{"compound": "zinc-blende SiGe", "method": "PBEsol", "direction-averaged lattice contribution to the thermal conductivity at room temperature [W/(m·K)]": 106.9, "orientation-averaged phonon thermal conductivity at room temperature for isotopically pure material [W/(m·K)]": 146.2}
{"compound": "fcc copper", "measured": "density 8.95 g/cm³ (fcc, 293 K), a = 3.615 Å (fcc)", "method": "PBEsol", "ρ [g/cm3]": 9.320, "avg. NN distance rNN [Å]": 2.520, "lattice parameter along the a axis [Å]": 3.564, "average of the 12 shortest interatomic distances from the Cu site [Å]": 2.520}
{"compound": "Sc3InN4", "space_group": "Pm-3m, No. 221", "method": "PET-OMAD-S (machine-learned potential)", "cell volume per atom [A^3/atom]": 12}
{"compound": "RuIr2NiAl4", "space_group": "Pmmm", "method": "PET-OMat-S (machine-learned potential)", "formation energy from the elements [eV/atom]": -0.8}
{"compound": "La3Au3Sb4", "space_group": "I-43d", "measured": "smallest direct gap 0.7 eV (polycrystal, optical reflectivity)", "method": "r²SCAN+rVV10", "calculated direct band gap [eV]": 0.85}
{"compound": "RuIr", "space_group": "P-6m2, No. 187", "method": "r2SCAN", "cell volume per atom [A^3/atom]": 14}
{"compound": "BaSrScTaO6", "space_group": "P42/mmc, No. 131", "method": "PBEsol", "remark": "doubtful", "harmonic mean of the directional hole effective masses [mₑ]": 1.253}
{"compound": "PbTiF6", "space_group": "F-43m", "method": "an optimally tuned hybrid (PBE-based, with a spin-orbit correction)", "calculated Eg^dir − Eg (optimally tuned hybrid) [eV]": 0.05}